At the r2SCAN level, LaMgO6RuSr (No. 7) (600 K) shows a phonon thermal conductivity of 2.0 W m⁻¹ K⁻¹, a k_L (no isotope scattering) of 2.0 W m⁻¹ K⁻¹, a lattice thermal conductivity at a grain size of 100 nm of 1.7 W m⁻¹ K⁻¹, a phononic thermal diffusivity of 0.62 mm²/s, a volumetric heat capacity at constant volume of 3.17 MJ/(m³ K) and an anharmonic phonon linewidth as a percentage of phonon frequency (weighted by heat capacity) of 5.7. According to r2SCAN+D4, BrCdCl2Cs (No. 123) has an ε_s of 11. At the PBEsol level, CdCN2 (R-3m) (+3% biaxial strain in the (11-20) plane) shows a lowest Γ-point phonon frequency excluding acoustic modes (imaginary reported as negative) of 134.5 cm-1. According to r2SCAN+rVV10, Cr2RhTe6 (No. 162) has a free-carrier plasma frequency of 2.70 eV, a root mean square (RMS) electron velocity on the Fermi surface of 3.76 ×10⁵ m/s, a resistivity–mean free path product (ρλ) of 28.2 ×10⁻¹⁶ Ω m², a minimum unscreened plasma frequency of 1.74 eV, a largest principal plasma frequency of 3.07 eV and a ρ × λ (best axis) of 21.9 ×10⁻¹⁶ Ω m². According to r2SCAN, YSb3S6 (P21/m) has a formation energy of -0.8 eV atom⁻¹. According to r2SCAN, InNa4O8Y3 (No. 166) has a minimum In–O interatomic distance of 2.25 Å, a minimum Y–O interatomic distance of 2.26 Å and a minimum Na–O interatomic distance of 2.48 Å. At the HSE06 level, AuLaSe3Sr (No. 11) shows a theoretical min. direct gap of 0.96 eV, a theoretical band gap with SOC of 0.91 eV and a theoretical smallest same-k valence-to-conduction gap with SOC of 0.91 eV. According to r2SCAN, a random alloy of Al3.778B0.222C3 (No. 166) has a ΔE_mix of 21.5 meV per atom, an interaction parameter Ω of 0.717 eV per shared site, a calculated density of 2.95 g/cm^3 and a relative volume of mixing ΔV_mix/V_Vegard of 1.4 %. According to r2SCAN, As4Ca2HfNb (No. 10) has a C11 of 153 GPa, a C12 of 40.1 GPa, a C13 of 55.4 GPa, a C22 of 154 GPa, a C23 of 55.1 GPa and a C33 of 142 GPa. At the r2SCAN level, AuBa4In2 (No. 139) shows a net magnetization of 0.1 Bohr magnetons per atom. According to HSE06, Co2Pt3Rh4 (No. 12) has a theoretical bandgap energy of 0.0 eV. At the r2SCAN level, Cd2O3Zn(110) (No. 44) (terminated by half a plane of O, with Cd beneath) shows a surface energy σ of 1.2 J/m^2. According to r2SCAN with HSE06 band edges, Li on Mg's site in MgAl2S4 (Pnma) (in the growth that favours it most) has a formation energy in the +1 charge state with the Fermi level at the valence band maximum of 1.11 eV, a formation energy in the 0 charge state with the Fermi level at the valence band maximum of 1.32 eV and a formation energy in the -1 charge state with the Fermi level at the valence band maximum of 2.21 eV. At the r2SCAN+rVV10 level, amorphous Sb42Te58 (remark: a learned potential made the glass; its conductivities tend to be high) shows a κ_min (Cahill-Pohl, 300 K) of 0.23 W m⁻¹ K⁻¹, a Cahill-Pohl minimum thermal conductivity at high temperature of 0.23 W m⁻¹ K⁻¹, a longitudinal sound velocity v_l of 2.17 km/s and a shear wave velocity of 1.15 km/s. At the PBEsol level, Ga (R-3m) (-2.25% biaxial strain in the (0001) plane) shows a density of states N(E) averaged over approximately E_F ± 0.4 eV of 0.261 states/eV per atom and a mean biaxial stress (tension positive) of -2.789 GPa. At the r2SCAN level, Cu2GeNb (No. 123) shows a magnitude of the Nb quadrupole coupling constant of 31.8 MHz, a highest pure quadrupole resonance frequency of niobium of 5.30 MHz, a V_zz(Ge) of 15.0 ×10²¹ V/m², an asymmetry parameter of the electric field gradient at Ge of 0.00, a magnitude of the Ge quadrupole coupling constant of 71.0 MHz and a highest pure quadrupole resonance frequency of germanium of 11.8 MHz. According to r2SCAN+rVV10, C15H16N2O (No. 9) has an n-type DOS effective mass of 5.0 m_0, an effective DOS N_c (T = 300 K) of 2.8e+20 per cm³, a gap to the next-higher conduction band of 0.14 eV, a m_h of 3.0 m_0, a m_h* (DOS) of 5.2 m_0 and an effective density of states in the valence band at 300 K of 3e+20 per cm³. At the r2SCAN level, Mg3Ir (P63cm) shows a phonon cutoff energy of 43 meV. According to r2SCAN, Al5CaNiPd (No. 44) has a minimum Ni–Al interatomic distance of 2.27 Å, a minimum Pd–Al interatomic distance of 2.40 Å and a minimum Ca–Ni interatomic distance of 3.17 Å. According to r2SCAN, Mg2N4NbSc (No. 10) has a C46 of -42.0 GPa. According to r2SCAN, Cr2MnNSn (No. 123) has an imaginary part of the dielectric constant due to interband transitions at 0.5 eV of 65, an imaginary part of the dielectric constant due to interband transitions at 0.75 eV of 45, an imaginary part of the dielectric constant due to interband transitions at 1 eV of 37, an imaginary part of the dielectric constant due to interband transitions at 1.25 eV of 30, an imaginary part of the dielectric constant due to interband transitions at 1.5 eV of 24 and an imaginary part of the dielectric constant due to interband transitions at 2 eV of 17. According to PBEsol, CdP2 (No. 33) (uniaxial [010] strain of -0.5%) has a lowest Γ-point phonon frequency excluding acoustic modes (imaginary reported as negative) of 56.37 cm-1, an average ε_∞ of 10.04 and a static refractive index n(0) averaged over directions of 3.168. When unstrained CdP2 (P43212) is measured, the refractive index is 3.281 (single crystal, at 632.8 nm, along c, 293 K). When unstrained CdP2 (tetragonal) is measured, the electronic permittivity is 7.7 (single crystal, along c, 300 K, infrared reflectivity oscillator fit). According to optB88-vdW, Hf3Se2Te4 (P-3m1) has a density of states N(E) averaged over approximately E_F ± 0.2 eV of 0.253 states/eV per atom. According to PET-OMat-S (machine-learned potential), HfMoTiZn (No. 216) has an atomic volume of 17 Å³ per atom.